First-principles data

| Formula | Symmetry | Functional | Result | lab value |
|---|---|---|---|---|
| delafossite CuScO2 | R-3m | DFT (PBEsol) | density 4.627 g/cm3; average nearest-neighbor distance ⟨dNN⟩ 1.891 Å; cell length a 3.207 Å; c 16.98 Å; mean Sc-site bond distance (CN = 6) 2.111 Å | a = 3.22, c = 17.1 Å (3-layer polytype, powder) |
| orthorhombic CdHoCsTe3 | Cmcm | DFT (r2SCAN) | density 5.77 g/cm3; energy above the lowest-energy combination of other phases -16 meV atom⁻¹ | density = 5.977 g/cm³ (orthorhombic, calculated from X-ray cell) |